DFT results

Compound & Symmetry & Functional & R2SCAN gap with the coupling [eV] & experiment \\
\hline
Ac1 Cl1 H1 I1 & R3m & r²SCAN with spin–orbit coupling & 4.10 & - \\
Rb2S5 (rubidium pentasulfide) & P212121 & r²SCAN with spin–orbit coupling & 1.98 & - \\
SrNbO2N & I4cm & r²SCAN with spin–orbit coupling & 1.75 & SrNbO2N (alloy, I4/mcm): band gap = 1.9 eV (optical absorption edge) \\
ordered MgSe0.75S0.25 & R3m & r²SCAN with spin–orbit coupling & 3.26 & - \\
Cs1 K2 Np1 O5 & Immm & r²SCAN with spin–orbit coupling & 0.95 & - \\
Al1 Cl4 N1 S2 & Pnma & r²SCAN with spin–orbit coupling & 2.30 & - \\
C4H4O4Br2 & C2/c & r²SCAN with spin–orbit coupling & 4.00 & - \\
C7H9AuCl2N & C2/m & r²SCAN with spin–orbit coupling & 1.37 & - \\